## farringtonite Mg3(PO4)2
r2SCAN meta-GGA results
formation energy: -2.83 eV/atom
measured: formation enthalpy = -3780.7 kJ/mol, or -3.0142 eV/atom (298 K)

## silver molybdenum oxide Ag6Mo10O33 (P-1, no. 2)
r²SCAN+D3 results
formation energy: -1.73 eV/atom

## CsSc(SeO3)2 (Pnma, no. 62)
SCAN results
formation energy: -1.94 eV/atom

## manganese scandium hafnium selenide MnSc2HfSe6 (R3, no. 146)
r²SCAN+rVV10 results
formation energy: -1.59 eV/atom

## manganese tantalum selenide Mn3Ta2Se8 (Pbam, no. 55)
r2SCAN meta-GGA results
formation energy: -0.82 eV/atom

## inverse Heusler Mn2NiIn
r2SCAN meta-GGA results
formation energy: -0.10 eV/atom

## strontium cobalt indium oxide Sr2CoIn2O6 (C2/m, no. 12)
DFT (PBEsol) results
formation energy: -1.61 eV/atom

## rhodium palladium boride Rh3PdB2 (Pm, no. 6)
r2SCAN meta-GGA results
formation energy: -0.30 eV/atom

## Sr5Tl3 (I4/mcm)
r2SCAN meta-GGA results
formation energy: -0.41 eV/atom

## rubidium silver uranium selenide Rb2Ag2USe4 (C2/m, no. 12)
r²SCAN+rVV10 results
formation energy: -1.16 eV/atom

## intermetallic HoPt8 (I4/mmm, no. 139)
r2SCAN meta-GGA results
formation energy: -0.48 eV/atom

## La2Au4Zn3Al (P-4m2)
r2SCAN meta-GGA results
formation energy: -0.66 eV/atom

## Heusler Mn2VAl (Fm-3m)
BEEF-vdW, with its ensemble's spread results
formation energy: -0.33 eV/atom

## ytterbium yttrium tantalum oxide Yb2YTaO7 (Cmcm, no. 63)
r2SCAN meta-GGA results
formation energy: -3.52 eV/atom

## sodium thallium indium bromide NaTl2InBr4 (P2/m, no. 10)
r²SCAN+rVV10 results
formation energy: -1.06 eV/atom

## Ca4SiO2 (P4mm, no. 99)
r2SCAN meta-GGA results
formation energy: -2.05 eV/atom

## intermetallic Co2RuAl3 (P4/mmm, no. 123)
mBEEF results
formation energy: -0.74 eV/atom

## aluminum bromide AlBr3 (P21/c, no. 14)
PET-MAD (a learned potential that was trained on r²SCAN), at its own relaxed structure and not DFT's results
formation energy: -1.25 eV/atom
measured: formation enthalpy = -494.8 kJ/mol (298.15 K, solution reaction calorimetry)

## rock-salt ZnSe
r2SCAN meta-GGA results
formation energy: -0.53 eV/atom
measured: ZnSe (F-43m): formation enthalpy = -164.54 kJ/mol (298 K)

## intermetallic SmAuIn (P-62m, no. 189)
r2SCAN meta-GGA results
formation energy: -0.87 eV/atom

## InGaSe (In fraction 0.5) (R3m, no. 160), configurationally random alloy
r²SCAN+rVV10 results
formation energy: -0.65 eV/atom

## intermetallic Ca2PdAu3In2 (P3m1, no. 156)
r2SCAN meta-GGA results
formation energy: -0.69 eV/atom

## orthorhombic NH4BF4
r²SCAN+rVV10 results
formation energy: -1.91 eV/atom

## lanthanum zirconium nitride La4ZrN4 (R-3m, no. 166)
r2SCAN meta-GGA results
formation energy: -1.42 eV/atom